Computed values

Formula; Space group; Functional; Result; measured
InMg2Pt; P4/mmm, tetragonal; DFT-r2SCAN; "energy above the convex hull 80 meV/atom; E_coh per atom 3.43 eV/atom; DOS at the Fermi level 0.26 per eV per atom; γ_band 2.40 mJ/(mol K²); ρ_calc 7.88 g cm⁻³; formation energy with SOC -0.532 eV/atom"; -
CuAl2O4; Fd-3m; DFT-r2SCAN; "energy above the convex hull 74 meV/atom; E_coh per atom 5.72 eV/atom; DOS at the Fermi level 0.07 per eV per atom; γ_band 1.12 mJ/(mol K²); ρ_calc 4.57 g cm⁻³"; density = 4.55 g/cm³ (spinel, X-ray density)
YAu6Al; C2/m; DFT-r2SCAN; "energy above the convex hull 58 meV/atom; E_coh per atom 3.99 eV/atom; DOS at the Fermi level 0.29 per eV per atom; γ_band 5.44 mJ/(mol K²); ρ_calc 14.72 g cm⁻³; formation energy with SOC -0.466 eV/atom"; -
GaMnNiPt; F-43m, cubic; DFT-r2SCAN; "energy above the convex hull 68 meV/atom; E_coh per atom 4.61 eV/atom; DOS at the Fermi level 0.67 per eV per atom; γ_band 6.36 mJ/(mol K²); ρ_calc 11.6 g cm⁻³; formation energy with SOC -0.502 eV/atom"; -
Eu4O19Re6; I23, cubic; DFT-r2SCAN; "energy above the convex hull 0.0 meV/atom; E_coh per atom 6.01 eV/atom; DOS at the Fermi level 0.79 per eV per atom; γ_band 53.7 mJ/(mol K²); ρ_calc 9.07 g cm⁻³; formation energy with SOC -2.278 eV/atom"; -
Bi2CoY6; Imm2, orthorhombic; r2SCAN+rVV10; "energy above the convex hull 13 meV/atom; E_coh per atom 4.58 eV/atom; DOS at the Fermi level 0.47 per eV per atom; γ_band 9.90 mJ/(mol K²); ρ_calc 6.71 g cm⁻³; formation energy with SOC -0.543 eV/atom"; -
IrPdTe6; R-3, rhombohedral; r2SCAN+rVV10; "energy above the convex hull 87 meV/atom; E_coh per atom 3.57 eV/atom; DOS at the Fermi level 0.49 per eV per atom; γ_band 9.28 mJ/(mol K²); ρ_calc 8.74 g cm⁻³; formation energy with SOC -0.184 eV/atom"; -
Br6Cu2V; C2/c, monoclinic; r2SCAN+U+rVV10; "energy above the convex hull 54 meV/atom; DOS at the Fermi level 0.15 per eV per atom; γ_band 3.24 mJ/(mol K²); ρ_calc 4.62 g cm⁻³"; -
Fe2InTh2; Cmmm, orthorhombic; DFT-r2SCAN; "energy above the convex hull 57 meV/atom; E_coh per atom 4.84 eV/atom; DOS at the Fermi level 0.83 per eV per atom; γ_band 9.75 mJ/(mol K²); ρ_calc 9.87 g cm⁻³; formation energy with SOC -0.136 eV/atom"; -
Ba5In2; Ibam, orthorhombic; DFT-r2SCAN; "energy above the convex hull 8 meV/atom; E_coh per atom 2.53 eV/atom; DOS at the Fermi level 0.29 per eV per atom; γ_band 4.76 mJ/(mol K²); ρ_calc 4.72 g cm⁻³"; -
FeMo2W; Cmmm, orthorhombic; DFT-r2SCAN; "energy above the convex hull 91 meV/atom; E_coh per atom 5.89 eV/atom; DOS at the Fermi level 0.51 per eV per atom; γ_band 4.80 mJ/(mol K²); ρ_calc 12.07 g cm⁻³; formation energy with SOC 0.092 eV/atom"; -
Pd2RuTe6; Pnnm; r2SCAN+rVV10; "energy above the convex hull 79 meV/atom; E_coh per atom 3.69 eV/atom; DOS at the Fermi level 0.36 per eV per atom; γ_band 7.65 mJ/(mol K²); ρ_calc 8.20 g cm⁻³; formation energy with SOC -0.285 eV/atom"; -
CsNpS3; Pm-3m; r2SCAN+rVV10; "energy above the convex hull 76 meV/atom; E_coh per atom 4.52 eV/atom; DOS at the Fermi level 0.49 per eV per atom; γ_band 5.75 mJ/(mol K²); ρ_calc 5.47 g cm⁻³; formation energy with SOC -1.549 eV/atom"; -
Mo3S2Te4; P3m1, trigonal; r2SCAN+rVV10; "energy above the convex hull 85 meV/atom; E_coh per atom 4.25 eV/atom; DOS at the Fermi level 0.14 per eV per atom; γ_band 2.88 mJ/(mol K²); ρ_calc 6.76 g cm⁻³; formation energy with SOC -0.443 eV/atom"; -
Sr2Ti2O5; Pbam; r2SCAN+U; "energy above the convex hull 71 meV/atom; DOS at the Fermi level 0.011 per eV per atom; γ_band 0.18 mJ/(mol K²); ρ_calc 4.89 g cm⁻³"; -
Ta3H2; C2/m; DFT-r2SCAN; "energy above the convex hull 12 meV/atom; E_coh per atom 5.91 eV/atom; DOS at the Fermi level 0.38 per eV per atom; γ_band 4.45 mJ/(mol K²); ρ_calc 15.36 g cm⁻³; formation energy with SOC -0.204 eV/atom"; -
In2LuSn; P4/mmm, tetragonal; DFT-r2SCAN; "energy above the convex hull 26 meV/atom; E_coh per atom 3.48 eV/atom; DOS at the Fermi level 0.43 per eV per atom; γ_band 4.08 mJ/(mol K²); ρ_calc 8.96 g cm⁻³; formation energy with SOC -0.382 eV/atom"; -
CuMgPd; Cm, monoclinic; DFT-r2SCAN; "energy above the convex hull 82 meV/atom; E_coh per atom 3.63 eV/atom; DOS at the Fermi level 0.23 per eV per atom; γ_band 1.65 mJ/(mol K²); ρ_calc 7.49 g cm⁻³"; -
Co2Ti5Zn4; Pbam, orthorhombic; DFT-r2SCAN; "energy above the convex hull 15 meV/atom; E_coh per atom 3.83 eV/atom; DOS at the Fermi level 0.50 per eV per atom; γ_band 12.9 mJ/(mol K²); ρ_calc 6.47 g cm⁻³"; -
Ba3Rh7P2; R-3m; DFT-r2SCAN; "energy above the convex hull 0.0 meV/atom; E_coh per atom 4.88 eV/atom; DOS at the Fermi level 0.61 per eV per atom; γ_band 17.4 mJ/(mol K²); ρ_calc 8.58 g cm⁻³"; -
Ge12Pt4Y; Im-3, cubic; DFT-r2SCAN; "energy above the convex hull 57 meV/atom; E_coh per atom 4.66 eV/atom; DOS at the Fermi level 0.52 per eV per atom; γ_band 20.9 mJ/(mol K²); ρ_calc 8.99 g cm⁻³; formation energy with SOC -0.338 eV/atom"; -
WCrIr2; I4/mmm; DFT-r2SCAN; "energy above the convex hull 34 meV/atom; E_coh per atom 6.67 eV/atom; DOS at the Fermi level 0.61 per eV per atom; γ_band 5.76 mJ/(mol K²); ρ_calc 18.16 g cm⁻³; formation energy with SOC -0.238 eV/atom"; -
Al3Ca3Cu2; Pnma, orthorhombic; DFT-r2SCAN; "energy above the convex hull 63 meV/atom; E_coh per atom 3.34 eV/atom; DOS at the Fermi level 0.56 per eV per atom; γ_band 10.64 mJ/(mol K²); ρ_calc 3.09 g cm⁻³"; -
CeIr2B2; Fddd; DFT-r2SCAN; "energy above the convex hull 0.0 meV/atom; E_coh per atom 6.95 eV/atom; DOS at the Fermi level 0.53 per eV per atom; γ_band 6.25 mJ/(mol K²); ρ_calc 12.05 g cm⁻³; formation energy with SOC -0.816 eV/atom"; Sommerfeld coefficient = 73 mJ/(mol K²) (in the ferromagnetic state, from 0.4 to 4.5 K, from the specific heat, on a polycrystal)
Pd2Sn2Y; I4/mmm, tetragonal; DFT-r2SCAN; "energy above the convex hull 104 meV/atom; E_coh per atom 4.46 eV/atom; DOS at the Fermi level 0.49 per eV per atom; γ_band 5.80 mJ/(mol K²); ρ_calc 8.17 g cm⁻³; formation energy with SOC -0.687 eV/atom"; -
HfZr3N2; P-3m1; DFT-r2SCAN; "energy above the convex hull 29 meV/atom; E_coh per atom 6.85 eV/atom; DOS at the Fermi level 0.68 per eV per atom; γ_band 9.66 mJ/(mol K²); ρ_calc 8.24 g cm⁻³; formation energy with SOC -1.347 eV/atom"; -
AgBr6Cs2Cu2; C2/m, monoclinic; r2SCAN+U+rVV10; "energy above the convex hull 37 meV/atom; DOS at the Fermi level 0.21 per eV per atom; γ_band 5.5 mJ/(mol K²); ρ_calc 4.80 g cm⁻³"; -
La8FeSn2; C2/m; DFT-r2SCAN; "energy above the convex hull 74 meV/atom; E_coh per atom 4.21 eV/atom; DOS at the Fermi level 0.84 per eV per atom; γ_band 21.8 mJ/(mol K²); ρ_calc 6.78 g cm⁻³; formation energy with SOC -0.330 eV/atom"; -
TlPbIn2Br6; R3; r2SCAN+rVV10; "energy above the convex hull 113 meV/atom; E_coh per atom 2.80 eV/atom; DOS at the Fermi level 0.14 per eV per atom; γ_band 3.3 mJ/(mol K²); ρ_calc 5.11 g cm⁻³; formation energy with SOC -0.785 eV/atom"; -
CuAuZn3; Cmcm; DFT-r2SCAN; "energy above the convex hull 39 meV/atom; E_coh per atom 2.48 eV/atom; DOS at the Fermi level 0.23 per eV per atom; γ_band 2.65 mJ/(mol K²); ρ_calc 10.76 g cm⁻³; formation energy with SOC -0.138 eV/atom"; -
Ca8Fe3N8; C2/m, monoclinic; DFT-r2SCAN; "energy above the convex hull 7 meV/atom; E_coh per atom 4.55 eV/atom; DOS at the Fermi level 0.12 per eV per atom; γ_band 5.5 mJ/(mol K²); ρ_calc 3.32 g cm⁻³"; -
BrCaEuP; R3m, rhombohedral; r2SCAN+rVV10; "energy above the convex hull 8 meV/atom; E_coh per atom 4.22 eV/atom; DOS at the Fermi level 0.20 per eV per atom; γ_band 1.88 mJ/(mol K²); ρ_calc 4.55 g cm⁻³"; -